DFT results

* SiS [Pnma]: r2SCAN+D4 formation energy with respect to competing phases 438 meV atom⁻¹
* Zr₂Al₂O₇ glass, germanium at the aluminum position (GeAl): HSE06 (remark: this method failed its lab check; a learned potential made the glass) site-to-site standard deviation of the ε(+1/0) transition level relative to the valence band maximum 0.23 eV, site-to-site standard deviation of the ε(0/-1) transition level relative to the valence band maximum 0.33 eV, site-to-site standard deviation of the ε(+1/-1) transition level relative to the valence band maximum 0.25 eV
* AlGa₃NAs₃ [Pm]: MACE-MPA-0+D3(BJ) (machine-learned potential) volume 19.1 A^3/atom
* GaLiRb₂Br₆ [Fm-3m]: r2SCAN+rVV10 effective mass of electrons 0.38 m_e
* PtFe2Ni5 [Cmmm]: PET-OMat-S (machine-learned potential) E_form -0.10 eV atom⁻¹
* YPO4·2H2O [C2/c]: r2SCAN+rVV10 elastic stiffness C11 201 GPa, elastic stiffness C12 51.1 GPa, elastic stiffness C13 42.4 GPa, elastic stiffness C22 133 GPa, elastic stiffness C23 74.1 GPa, elastic stiffness C33 111 GPa
* Lu3HfPt4Sn4 [I-42m]: r²SCAN computed energy gap 0.00 eV
* AgAsS2 [P21/c]: r2SCAN+rVV10 EFG V_zz (As) -18.8 ×10²¹ V/m², η of the EFG at As 0.38, magnitude of the As quadrupole coupling constant 141 MHz, As NQR frequency ν_NQR (highest line) 72.3 MHz
* Sr8PtSi2O14 [C2], O vacancy, site 4c at 0.04 0.5 0.76: r2SCAN with HSE06 band edges (remark: further charges may be stable) donor level (0/+) above E_v 1.09 eV, donor level (0/+) below E_c 2.94 eV
* Zn₃Pd₂Y [P6/mmm]: r²SCAN EFG V_zz (Y) 10.2 ×10²¹ V/m², η of the EFG at Y 0.00, EFG V_zz (Zn) 5.71 ×10²¹ V/m², η of the EFG at Zn 0.74, magnitude of the Zn quadrupole coupling constant 16.9 MHz, Zn NQR frequency ν_NQR (highest line) 4.65 MHz
* Ca₂BN₂H [Pnma]: r²SCAN highest polar LO phonon frequency 1811 cm-1
* PbNiLuLi [F-43m], under biaxial strain of +0.5% in the (001) plane: rev-vdW-DF2 (remark: doubtful: the gap is so narrow that the bands may be inverted) harmonic mean of the directional hole effective masses 0.223 m_e
* Si₉C [R3m]: PBEsol lowest Γ-point phonon frequency excluding acoustic modes (imaginary reported as negative) 79.73 cm-1
* Ni₂LaP₂ [I4/mmm]: SCAN volume 15.3 A^3/atom [measured: volume = 15.47 Å³/atom (diffraction)]
* PbFr₂F₄ [I4/mmm]: r²SCAN energy above the convex hull 3 meV atom⁻¹, ρ_calc 6.77 g/cm³, ΔE_f with SOC -2.648 eV atom⁻¹
* Ga₄ZnIr₃Ca₂ [P-4m2]: r²SCAN (remark: metallic, and in good metals electrons carry most of the heat) K/G 4.23, longitudinal elastic wave velocity (v_l) 4.04 km s⁻¹, v_t 1.71 km s⁻¹, v_m 1.93 km s⁻¹, θ_D 219 K, theoretical minimum κ_L 0.60 W/(m·K)